Calculated properties

Calculations on hexagonal YNi5 [P6/mmm] with r2SCAN meta-GGA yield a phonon contribution to the entropy (T = 50 K) of 12.6 J/(mol K), a phonon contribution to the entropy (T = 100 K) of 52.8 J/(mol K), a phonon contribution to the entropy (T = 200 K) of 128.4 J/(mol K), a phonon contribution to the entropy (T = 298 K) of 181.8 J/(mol K), a phonon contribution to the entropy (T = 600 K) of 282.6 J/(mol K) and a phonon contribution to the entropy (T = 1000 K) of 358.2 J/(mol K). With a learned potential, quasi-harmonic to first order, at constant pressure, on a structure that the potential relaxed and DFT didn't, we obtain for cubic ordered Mg0.5Cd0.5Ni [Fm-3m] a MLIP-predicted specific heat at constant pressure at 300 K of 48.0 J/(mol K). With r2SCAN meta-GGA, we obtain for B2 IrAl [Pm-3m] a phonon contribution to the entropy (T = 50 K) of 3.4 J/(mol K), a phonon contribution to the entropy (T = 100 K) of 14.6 J/(mol K), a phonon contribution to the entropy (T = 200 K) of 36.6 J/(mol K), a phonon contribution to the entropy (T = 298 K) of 53.2 J/(mol K), a phonon contribution to the entropy (T = 600 K) of 86.0 J/(mol K) and a phonon contribution to the entropy (T = 1000 K) of 110.8 J/(mol K). With r2SCAN meta-GGA, we obtain for hexagonal Sc4GaSnN2 [P-6m2] an E_hull of 72 meV atom⁻¹, an E_coh per atom of 5.35 eV/atom, a D(E_F) of 0.43 per eV per atom, a band value of the electronic specific heat coefficient of 8.16 mJ/(mol K²), a ρ of 5.04 g/cc and a ΔH_f (incl. SOC) of -1.372 eV/atom. With PBEsol+DMFT, we obtain for tetragonal V2Pd (100) [P4/nmm] (4.4 Å thick layer) a Sommerfeld constant of 8.349 mJ/(mol K²). With PBEsol+DMFT, we obtain for ZrNi2 [Fd-3m] a Sommerfeld constant of 8.898 mJ/(mol K²). Calculations on monoclinic Mg8PtCu2 [C2/m] with r2SCAN meta-GGA yield an E_hull of 60 meV atom⁻¹, an E_coh per atom of 2.69 eV/atom, a D(E_F) of 0.32 per eV per atom, a band value of the electronic specific heat coefficient of 8.4 mJ/(mol K²), a ρ of 4.23 g/cc and a ΔH_f (incl. SOC) of -0.210 eV/atom. With r2SCAN meta-GGA, we obtain for orthorhombic CaMg3 [Cmcm] an E_hull of 53 meV atom⁻¹, an E_coh per atom of 1.85 eV/atom, a D(E_F) of 0.52 per eV per atom, a band value of the electronic specific heat coefficient of 4.88 mJ/(mol K²) and a ρ of 1.75 g/cc. Calculations on rhombohedral NiTe [R-3m] with r²SCAN+rVV10 yield a phonon contribution to the entropy (T = 50 K) of 10.2 J/(mol K), a phonon contribution to the entropy (T = 100 K) of 27.4 J/(mol K), a phonon contribution to the entropy (T = 200 K) of 54.8 J/(mol K), a phonon contribution to the entropy (T = 298 K) of 73.0 J/(mol K), a phonon contribution to the entropy (T = 600 K) of 107.0 J/(mol K) and a phonon contribution to the entropy (T = 1000 K) of 132.2 J/(mol K). Experimentally, NiTe (NiAs type, P63/mmc) has a standard entropy of 19.13 cal/(mol K) (298 K). With r2SCAN meta-GGA, we obtain for Au an average linear thermal expansion coefficient at 300 K of 17.97 ppm/K, a Gruneisen gamma at 300 K of 3.542, a C_p(300 K) of 26.18 J/(mol K) and a S at 298.15 K of 50.38 J/(mol K). Measurements on it find a linear thermal expansion coefficient of 13.8 10⁻⁶/K, a Grüneisen parameter of 3.03 (fcc, 298 K, from expansion, compressibility and heat capacity), a heat capacity of 25.4 J/(mol K) (bulk) and a standard entropy of 47.4 J/(mol K) (298.15 K, evaluated compilation). Calculations on cubic Sc6Al2O [Fm-3m] with r2SCAN meta-GGA yield a constant-pressure heat capacity at 300 K of 213.3 J/(mol K), a gravimetric heat capacity (T = 300 K) of 0.628 J/g·K and a molar electronic heat capacity C_e of 5.4 J/(mol K). With r²SCAN+rVV10, we obtain for triclinic BaAg2SnSe3S [P1] a heat capacity at 50 K and constant volume of 98.4 J/(mol K), a heat capacity at 100 K and constant volume of 150.4 J/(mol K), a heat capacity at 200 K and constant volume of 183.2 J/(mol K), a heat capacity at 298 K and constant volume of 191.2 J/(mol K), a heat capacity at 600 K and constant volume of 197.6 J/(mol K) and a heat capacity at 1000 K and constant volume of 198.4 J/(mol K). Calculations on orthorhombic Mg3IrPt2 [Cmmm] with r2SCAN meta-GGA yield an E_hull of 18 meV atom⁻¹, an E_coh per atom of 4.66 eV/atom, a D(E_F) of 0.20 per eV per atom, a band value of the electronic specific heat coefficient of 2.88 mJ/(mol K²), a ρ of 12.01 g/cc and a ΔH_f (incl. SOC) of -0.687 eV/atom. With PET-OMat, harmonic, on a structure that the potential relaxed and DFT didn't, we obtain for tetragonal Ti5W3In2 [P4/mmm] a first phononic band gap edge ratio from a machine-learned interatomic potential (upper/lower, 1 when there is no gap) of 1, an E_ZP (ML potential) of 31.2 meV atom⁻¹ and a S_vib (298 K, MLIP) of 329 J/(mol K). Calculations on tetragonal Co2PdNi4 [I4mm] with PBEsol+DMFT yield a Sommerfeld constant of 149.38 mJ/(mol K²). With r²SCAN+rVV10, we obtain for non-crystalline Ge0.17Sb0.11Te0.72 (remark: a learned potential made the glass) a lattice vibrational entropy at 300 K of 5.92 k_B per atom and an E_ZPE of 18.5 meV atom⁻¹.